RbIrS2 [R-3m] by r2SCAN => volume 21.1 Å³/atom
MoPt$_2$ [Cmcm] by r2SCAN => volume 15.2 Å³/atom [lab value: MoPt2 (Immm): volume 14.77 Å³/atom (diffraction)]
Ti$_2$Si [P6$_3$/mmc] by HSE06 => volume 14.8 Å³/atom
C$_5$N$_4$ [R3c], at 2 GPa by MACE-MPA-0+D3(BJ) (machine-learned potential) => volume 12.8 Å³/atom
V$_2$Mn [I4/mmm] by LDA => volume 11.6 Å³/atom
Zr$_4$SnGeC$_2$ [P$\bar{6}$m2] by r2SCAN => volume 17.3 Å³/atom
AlSeCl [Pmmn] by PET-MAD-S 1.6+D3(BJ) (machine-learned potential) => volume 21.4 Å³/atom
NiTi [P21/m] by r2SCAN => volume 13.5 Å³/atom [lab value: volume 13.73 Å³/atom (diffraction)]
Zr$_4$CoNiBi$_2$ [Pm] by r2SCAN => volume 20.9 Å³/atom
KIBrF [R3m] by r2SCAN+rVV10 => volume 32.1 Å³/atom
BaNi$_2$TiO$_6$ [Cm] by r2SCAN+U => volume 11.6 Å³/atom
Na$_8$TiP$_4$ [Fd$\bar{3}$m] by r2SCAN => volume 23.1 Å³/atom
Mg$_4$ZnCdO$_6$ [C2] by PBEsol => volume 10.1 Å³/atom
Ni$_2$AuGa [Fm$\bar{3}$m] by LDA => volume 12.6 Å³/atom
K2Ni2Se5 [C2/c] by r2SCAN+rVV10 => volume 23.8 Å³/atom
TiMnRh6 [P4/mmm] by r2SCAN => volume 13.9 Å³/atom